{"compound": "AlCu", "space_group": "P4/mmm", "method": "r2SCAN meta-GGA", "cell volume per atom [Å³ per atom]": 13.0, "measured": "AlCu (C2/m): volume = 14.03 Å³/atom (diffraction)"}
{"compound": "KFeO2", "space_group": "Pna21", "system": "transition: Néel", "method": "r2SCAN+U+rVV10 fit to orders, mean field", "mean-field Néel temperature T_N from energy mapping [K]": 1269}
{"compound": "ordered In0.5Ga0.5S", "space_group": "R3m", "system": "2D sheet, 1-layer-thick film", "method": "DFT-LDA", "cleavage energy [J/m2]": 0.24}
{"compound": "Ag2TeS3", "space_group": "Cc", "method": "HSEsol", "theoretical lowest direct bandgap [eV]": 2.21, "theoretical Eg (with SOC) [eV]": 2.09, "theoretical density [g cm⁻³]": 5.35, "energy relative to the most stable decomposition products [meV per atom]": -24}
{"compound": "LaAu3O6", "space_group": "C2/m", "method": "r2SCAN+rVV10", "total magnetic moment per atom [μB per atom]": 0.00}
{"compound": "B2 RuTi", "method": "DFT (PBEsol)", "bulk modulus B [GPa]": 234}
{"compound": "antifluorite Na2O", "system": "-3% axial strain along [001] at fixed cross-section", "method": "optB88-vdW", "theoretical energy band gap [eV]": 2.19}
{"compound": "ordered InTe0.5Se0.5", "space_group": "R3m", "system": "2D sheet, 2L", "method": "MACE-MPA-0+D3(BJ) (machine-learned potential)", "cleavage energy [J/m2]": 0.31}
{"compound": "Cd2Nb2O7", "space_group": "Ima2", "method": "r2SCAN meta-GGA", "formation energy from the elements [eV atom⁻¹]": -2.35}
{"compound": "LiTaO3", "space_group": "R-3c", "method": "DFT-LDA", "remark": "doubtful", "average electron effective mass [m0]": 0.60}
{"compound": "Cl3PdRb", "space_group": "Pm-3m", "system": "spins: c", "method": "r2SCAN with spin-orbit coupling", "Eg (r2SCAN+SOC) [eV]": 0.30}
{"compound": "KLaTe2", "space_group": "R-3m", "method": "GW (G0W0 from PBEsol)", "theoretical energy band gap [eV]": 2.47}